First-principles data

crystal & symmetry & system & method & remark & result & measured \\
\hline
InScMo$_{2}$O$_{8}$ & P$\bar{3}$m1 & constrained to the InAlMo$_{2}$O$_{8}$ lattice & BLYP & - & theoretical minimum direct band gap 3.005 eV & - \\
Ga$_{4}$SnBi & F$\bar{4}$3m & - & r²SCAN & - & real part of the dielectric function at 633 nm -54; imaginary permittivity ε″ at 633 nm 23 & - \\
BaIrZn$_{2}$Ga & P4/mmm & - & r²SCAN & - & Bader volume averaged over Ba sites 27.7 Å^3; Bader volume averaged over Ir sites 26.5 Å^3; Bader volume averaged over Zn sites 19.8 Å^3; Bader volume averaged over Ga sites 21.1 Å^3 & - \\
K$_{4}$GeO$_{4}$ & P$\bar{1}$ & - & GW (G0W0@r2SCAN) & - & theoretical band gap 5.67 eV & - \\
Ca$_{2}$PdZn$_{4}$Ga$_{3}$ & P$\bar{4}$m2 & - & r²SCAN & - & width of the energy range where the principal components of Re ε differ in sign 0.00 eV; absorptive part ε$_{2}$ of the interband dielectric function averaged from 800 to 2500 nm 41 & - \\
Zr$_{4}$ZnGaN$_{2}$ & P$\bar{6}$m2 & - & r²SCAN & metallic, and in good metals electrons carry most of the heat & ratio of bulk modulus to shear modulus 1.62; longitudinal sound velocity 6.27 km/s; transverse sound velocity 3.65 km/s; average speed of sound 4.05 km/s; Debye temperature T$_{D}$ 477 K; κ$_{L}$,min 1.2 W/mK & - \\
NiIrZnSn & F$\bar{4}$3m & 193Ir Mössbauer spectrum & r²SCAN & - & Ir IS vs. Ir metal -0.45 mm/s; iridium quadrupole splitting Δ 0.00 mm/s & - \\
MgLi2SiTe4 & I-42m & - & MACE-MPA-0 (machine-learned potential) & - & mean atomic volume 30.8 Å3/atom & - \\
LiTaO$_{3}$ & Pnma & - & r²SCAN & - & D$_{calc}$ 7.72 g/cc; ΔE vs. competing phases 111 meV atom⁻¹; cohesion energy 6.45 eV/atom & LiTaO3 (trigonal, R3c): density 7.451 g/cm³ (293 K) \\
YGe$_{2}$ & Cmmm & - & r²SCAN & - & modulus of elasticity 83.4 GPa; Poisson's ratio σ 0.32; D$_{calc}$ 6.07 g/cc; bulk modulus of elasticity 74.9 GPa & - \\
NdAgPb (10$\bar{1}$2) & P6$_{3}$mc & terminated by a half-occupied layer of Ag, with Pb and 2 Nd beneath & r²SCAN & - & vacuum work function 3.40 eV & - \\
Zn0.743Pb0.257Te & F-43m & random alloy & r2SCAN+rVV10 & The cell didn't keep the structure that is given, since its atoms moved up to 1.6 Å from their sites and it was strained by 7%, so its values are those of a distorted form & mean atomic volume 30.5 Å3/atom & - \\
Pnnm InS(100) on P-3m1 CaI2(0001), fit 2 & - & - & r2SCAN+rVV10 & - & work of separation 0.0968 J/m2; minimum interfacial distance 3.62 Å; interfacial dipole 0.0625 eV & - \\
TaCoSi & F$\bar{4}$3m & - & M06-SX & - & mean atomic volume 14.4 Å3/atom & - \\
HgSnCl$_{2}$ & R$\bar{3}$m & - & HSE & - & theoretical smallest direct band-gap energy E$_{g}$,dir 2.58 eV; theoretical band gap with SOC 1.95 eV; theoretical lowest direct bandgap including spin-orbit interaction 2.54 eV & - \\
KGaI2 & Cm & - & r2SCAN+rVV10 shifted to the HSE06 gap & - & long-wavelength refractive index 2.19; high-frequency dielectric constant 4.80; 589 nm refractive index 2.39; double refraction at long wavelengths 0.035; refractive-index anisotropy at 589 nm 0.067; E$_{onset}$ (direct absorption, α = 1/μm) 2.59 eV & - \\
half-Heusler TiNiSb (110) & - & 12.5 Å slab & HISS & - & theoretical band gap 0.00 eV & - \\
MgZn$_{4}$InAlO$_{8}$ & Pm & - & HSE & - & theoretical band gap 2.87 eV & - \\
MoPt$_{4}$ & I4/m & +0.5% isotropic strain within the (001) plane & r²SCAN & - & lowest optical phonon frequency at Γ (imaginary shown as negative) 110.8 cm⁻¹ & - \\
Sc$_{4}$GeSe$_{3}$ & I4/mmm & - & r²SCAN & - & magnetic moment per atom 0.00 Bohr magnetons per atom & - \\
D023 HfAl$_{3}$ & - & - & r²SCAN & - & enthalpy of formation -0.44 eV/atom & formation enthalpy -148 kJ/mol (at 300 K, by direct drop calorimetry) \\
ZrZnGa & Pnma & - & r²SCAN & - & electric field gradient V$_{zz}$ at Zr -8.09 ×10²¹ V/m²; Zr quadrupolar asymmetry parameter η$_{Q}$ 0.03; Zr quadrupolar coupling constant C$_{Q}$ (absolute value) 34.4 MHz; highest Zr NQR frequency 10.3 MHz; electric field gradient V$_{zz}$ at Zn 3.06 ×10²¹ V/m²; Zn quadrupolar asymmetry parameter η$_{Q}$ 0.06 & - \\
Ni$_{2}$B (311) & Cmce & NM calculation & r²SCAN & - & vacuum work function 4.92 eV & - \\
Rb$_{2}$Se$_{2}$ & P$\bar{6}$2m & electrons & HSE06 + SOC & - & (PF/τ)_max (300 K) 19 ×10¹⁰ W/(m K² s); (PF/τ)_max (600 K) 50 ×10¹⁰ W/(m K² s); (PF/τ)_max (900 K) 80 ×10¹⁰ W/(m K² s) & - \\
CaC$_{2}$ & P4$_{2}$/mnm & - & HSE & doubtful: it includes the strain energy of another functional's geometry & enthalpy of formation -0.01 eV/atom & CaC2 (C11, I4/mmm): formation enthalpy -59.8 kJ/mol (298 K) \\
TiVNi$_{6}$ & P$\bar{6}$m2 & - & r²SCAN & - & mean atomic volume 11.1 Å3/atom & - \\
Ca$_{2}$SF$_{2}$ & P$\bar{3}$m1 & T/K = 600 & r²SCAN & - & lattice thermal conductivity (κ$_{l}$) along [100] 2.9 W/mK; κ$_{L}$,b 2.9 W/mK; lattice thermal conductivity along [001] 3.7 W/mK & - \\
wurtzite BeTe & - & $\mathrm{Cu_{Be}}$, under the most favorable growth conditions for the defect & r2SCAN with HSE06 band edges & further charges may be stable & formation energy in the 0 charge state with the Fermi level at the valence band maximum 0.62 eV; formation energy in the -1 charge state with the Fermi level at the valence band maximum 1.08 eV & - \\
Ca3Au4Al4 & Immm & - & r²SCAN & - & C$_{44}$ 18.2 GPa; C$_{55}$ 20.0 GPa; C$_{66}$ 60.1 GPa & - \\
Hf$_{6}$VAs$_{2}$ & P$\bar{6}$2m & - & r²SCAN & - & bulk modulus B 134 GPa & - \\
Ba$_{3}$(PSe$_{4}$)(PO$_{4}$) & P$\bar{1}$ & - & r²SCAN & - & static k value 12.3 & - \\
HgO & F$\bar{4}$3m & - & HSE06 with spin-orbit coupling & - & E$_{g}$ (HSE06+SOC) 0.16 eV; E$_{inv}$ (HSE06, negative for inverted bands) -1.14 eV; HSE06 topological band gap 0.16 eV & - \\